Computed values

formula & symmetry & theory & remark & E_form [eV atom⁻¹] & experiment \\
\hline
cubic Y2O3 & - & HSE & - & -3.7 & formation enthalpy = -455.4 kcal/mol (cubic, 298 K) \\
In4SeS3 & Pmn2_1 & r2SCAN+rVV10 & - & -0.6 & - \\
LuInS3 & Cmc2_1 & r²SCAN & doubtful: it includes the strain energy of another functional's geometry & -1.5 & - \\
Li3Y2ScTe6 & C2/m & r2SCAN+rVV10 & - & -1.5 & - \\
Ti7TaC8 & Fm-3m & r²SCAN & - & -1.0 & - \\
V3WS6 & P6_322 & r²SCAN & - & -0.9 & - \\
NaLi2NbSi4O12 & P2/c & r²SCAN & - & -2.8 & - \\
Cu2MoSe4 & I-42m & rev-vdW-DF2 & - & -0.3 & - \\
K8CaSe6 & I-42m & r2SCAN+rVV10 & - & -1.4 & - \\
Ag2GeSiTe4 & Fmm2 & r2SCAN+rVV10 & - & 0.0 & - \\
MoCo6Ga & P4/mmm & SevenNet-l3i5 (machine-learned potential) & - & -0.1 & - \\
Zr2NiPdCu2In2 & P-4m2 & r²SCAN & - & -0.5 & - \\
GaAlB2As4 & Imm2 & r2SCAN+D4 & doubtful: it includes the strain energy of another functional's geometry & -0.1 & - \\
Ir3CuZn4 & I4/mmm & r²SCAN & - & -0.2 & - \\
claudetite I (As2O3) & - & optB86b-vdW & - & -1.3 & formation enthalpy = -313 kcal/mol for As4O6 (monoclinic, 298 K) \\
Ir2Si3S3 & R-3 & r²SCAN & - & -0.7 & - \\
MgAgP & P4/nmm & AM05 & doubtful: it includes the strain energy of another functional's geometry & -0.3 & - \\
ScGaAl2N4 & Pmm2 & LAK & doubtful: it includes the strain energy of another functional's geometry & -1.3 & - \\
trigonal GeSb4Te7 & - & vdW-DF-cx & - & -0.1 & formation enthalpy = -135.32 kJ/mol, or -0.11687 eV/atom (layered tetradymite-like, 298 K, silver-saturated, extrapolated from 455-505 K, EMF of galvanic cells) \\
HfPdZn & Cmcm & r²SCAN & - & -0.6 & - \\
NaLiInBr3 & P2_1/m & r2SCAN+rVV10 & - & -1.4 & - \\
La3CoSi2 & Pnma & r²SCAN & - & -0.6 & - \\
CaCuIrO5 & P1 & r²SCAN & - & -1.4 & - \\
YOBr & R-3m & r2SCAN+rVV10 & - & -3.2 & - \\
Ni3Rh3Ga & R-3 & r²SCAN & - & -0.1 & - \\
rock-salt SrS & Fm-3m & r2SCAN+rVV10 & - & -2.5 & formation enthalpy = -473 kJ/mol (298 K, thermochemical tables) \\
PdHfF6 & R-3 & r²SCAN & - & -3.0 & - \\
GaTeSe2 & P1 & r2SCAN+rVV10 & - & -0.3 & - \\
CaAu2Se2 & P-3m1 & HSE & - & -0.7 & - \\
FrAg2AuS2 & C2/m & r2SCAN+rVV10 & - & -0.5 & - \\
InGe & P4/mmm & GGA-PBEsol & - & 0.2 & - \\
SnSi3 & Pmmn & r²SCAN & - & 0.1 & - \\